First-principles data

Formula & Space group & Functional & Remark & Result & measured \\
\hline
tetragonal CsI₂F₃ & I4/mmm & r²SCAN+rVV10 & - & calculated minimum vertical gap between the valence and conduction bands 2.10 eV & - \\
trigonal LiZnCrF₆ & P312 & r²SCAN+U & - & calculated minimum vertical gap between the valence and conduction bands 4.11 eV & - \\
orthorhombic lithium hypomanganate & Pmn2₁ & r²SCAN & - & calculated minimum vertical gap between the valence and conduction bands 2.20 eV & - \\
monoclinic LuBeF₅ & C2/c & r²SCAN & - & calculated minimum vertical gap between the valence and conduction bands 7.33 eV & - \\
tetragonal FrLaO₂ & P4/nmm & HSE & - & calculated minimum vertical gap between the valence and conduction bands 3.80 eV; calculated SOC-corrected band gap 3.65 eV; crystallographic density Dx 6.49 g/cm3; energy above the lowest-energy combination of other phases 16 meV atom⁻¹ & - \\
cubic Cs₂BaOsO₆ & Fm3̄m & HSE & - & calculated minimum vertical gap between the valence and conduction bands 2.30 eV & - \\
iseite (Mn₂Mo₃O₈) & - & r²SCAN & - & calculated minimum vertical gap between the valence and conduction bands 1.16 eV & - \\
rhombohedral Ba₃Er₂O₆ & R3̄c & HSE & 4f levels left out & calculated minimum vertical gap between the valence and conduction bands 4.99 eV & - \\
Cu2GaSiPS3 & Pmn21 & HSE & - & calculated minimum vertical gap between the valence and conduction bands 1.35 eV & - \\
monoclinic CaMgBeN₂ & P2₁/c & HSE & - & calculated minimum vertical gap between the valence and conduction bands 3.40 eV & - \\
tetragonal Si₂H₆S & P4₂nm & HSE & - & calculated minimum vertical gap between the valence and conduction bands 5.63 eV & - \\
zabuyelite (dilithium carbonate) & C2/c & r²SCAN0 & - & calculated minimum vertical gap between the valence and conduction bands 8.67 eV; crystallographic density Dx 2.16 g/cm3; energy above the lowest-energy combination of other phases -249 meV atom⁻¹ & optical gap 7.5 eV (roughly, between 7.1 and 7.6 eV by the onset's assumed shape, at 295 K, by reflection electron energy loss spectroscopy), density 2.11 g/cm³ (273 K) \\
Cs3Mn2GeCl9 & P63/mmc & HSE & - & calculated minimum vertical gap between the valence and conduction bands 4.28 eV & - \\
tetragonal rubidium indium selenide & I4̄m2 & HSE & - & calculated minimum vertical gap between the valence and conduction bands 2.04 eV & - \\
tetragonal calcium thioaluminate & I4̄ & r²SCAN & - & calculated minimum vertical gap between the valence and conduction bands 4.67 eV & CaAl2S4 (Fddd): optical gap 4.83 eV (at 13 K, by optical absorption, on a single crystal) \\
Cs2CdSnO4 & I-4 & HSE & - & calculated minimum vertical gap between the valence and conduction bands 3.38 eV & - \\
monoclinic (HF)(NF₃) & P2₁ & HSE & - & calculated minimum vertical gap between the valence and conduction bands 9.04 eV & - \\
BeGaAlTe4 & I-4 & r²SCAN+rVV10 & - & calculated minimum vertical gap between the valence and conduction bands 1.94 eV & - \\
Lu3NS3 & P63/m & HSE & - & calculated minimum vertical gap between the valence and conduction bands 3.02 eV & - \\
Cd(NO3)Br & Pc & HSE06+D3 & - & calculated minimum vertical gap between the valence and conduction bands 4.52 eV; crystallographic density Dx 4.12 g/cm3 & - \\
antiperovskite Na₃OCl & - & HSE & - & calculated minimum vertical gap between the valence and conduction bands 3.58 eV & - \\
CsRbSn2I6 & P63/mmc & HSE & - & calculated minimum vertical gap between the valence and conduction bands 1.98 eV & Cs0.5Rb0.5SnI3 (alloy, Pnma): band gap 1.5 eV (film, photoluminescence peak) \\
RbCrS2 & R-3m & r²SCAN & - & calculated minimum vertical gap between the valence and conduction bands 1.92 eV & - \\
rhombohedral NaLiBi₂Te₄ & R3̄m & HSE & - & calculated minimum vertical gap between the valence and conduction bands 1.71 eV & - \\
layered perovskite strontium pyroniobate & Cmc2₁ & r²SCAN & - & calculated minimum vertical gap between the valence and conduction bands 3.39 eV & band gap 4.0 eV (layered perovskite) \\
KCdP & P63/mmc & HSEsol & - & calculated minimum vertical gap between the valence and conduction bands 1.03 eV; crystallographic density Dx 3.73 g/cm3; energy above the lowest-energy combination of other phases 17 meV atom⁻¹ & - \\
Cs2SnI3Br3 & Fmm2 & HSE & - & calculated minimum vertical gap between the valence and conduction bands 1.17 eV & Cs2SnI3Br3 (cubic, Fm-3m): band gap 1.43 eV \\
orthorhombic NaPbLaSe₃ & Cmcm & HSE & - & calculated minimum vertical gap between the valence and conduction bands 1.71 eV; calculated SOC-corrected band gap 1.18 eV; crystallographic density Dx 5.82 g/cm3; energy above the lowest-energy combination of other phases 9 meV atom⁻¹ & - \\
orthorhombic cupric chloride & Pnnm & r²SCAN+rVV10 & - & calculated minimum vertical gap between the valence and conduction bands 1.12 eV & - \\
Li3OsO4 & P2/c & r²SCAN & - & calculated minimum vertical gap between the valence and conduction bands 1.47 eV & - \\
tetragonal barium molybdate(VI) & I4₁/amd & HSE & - & calculated minimum vertical gap between the valence and conduction bands 5.45 eV & BaMoO4 (scheelite, I41/a): optical gap 4.3 eV (powder, solid-state synthesis at 900 C, crystallite size 154 nm, UV-Vis absorption) \\
trigonal Li₂ZnO₂ & P3̄m1 & r²SCAN & - & calculated minimum vertical gap between the valence and conduction bands 4.00 eV & - \\